DFT results

With vdW-DF2, we obtain for CsGeB3O7 [Pna21] a lattice constant a of 9.751 Å, a lattice constant b of 10.011 Å and a lattice constant c of 7.144 Å. When CsGeB3O7 (Pna21) is measured, a = 9.542, b = 9.823, c = 7.009 Å (293 K, diffraction, on the paper's own axes).
With r²SCAN, we obtain for the Au4Ca3 (10-11) surface [#148] (Au-terminated, with Ca, Au and Ca beneath and, on the other side, Au-terminated, with Ca beneath) a mean surface energy of 0.82 J/m² and a mean tensile surface stress averaged over directions of 0.7 N/m.
With GGA-PBEsol, we obtain for CuCo2W [#139] a lowest optical phonon at the zone centre (negative if imaginary) of 148.8 cm⁻¹.
With r²SCAN with HSE06 band edges, we obtain for Sr-site Li in PtZnSr3O6 [#167] (remark: further charges may be stable) a unpaired electrons (charge 0) of 1 and a unpaired electrons (charge -1) of 0.00.
Calculations on Ni7SnP2 [I4/mmm] with r²SCAN yield an electrons per atom (filled shells, Ni 3d) of 8.9, a band centre from the Fermi level (filled shells, Ni 3d) of -2.30 eV, an electrons per atom (filled shells, Sn 5s) of 1.4, a band centre from the Fermi level (filled shells, Sn 5s) of -8.98 eV, an electrons per atom (filled shells, Sn 5p) of 3.1 and a band centre from the Fermi level (filled shells, Sn 5p) of -4.59 eV.
With r²SCAN, we obtain for thallium nitrite [#152] (remark: signs depend on the cell's orientation) a piezoelectric strain coefficient (d11) of -6.9 pC/N and a piezoelectric strain coefficient (d14) of 7.3 pC/N.
With r²SCAN+rVV10 shifted to the HSE06 gap, we obtain for C6H11NO4 [#5] a refractive index at 589 nm (perpendicular to the ab plane) of 1.56, a refractive index at 589 nm (along b) of 1.59 and a refractive index at 589 nm (along a) of 1.63.
With r²SCAN+rVV10 with HSE06 band edges, we obtain for a FePd(001)/hexagonal GaN(11-20) Schottky contact (remark: this method failed a lab check: a barrier's change between two metals on one substrate) an electron barrier of 0.84 eV and a hole barrier of 2.36 eV.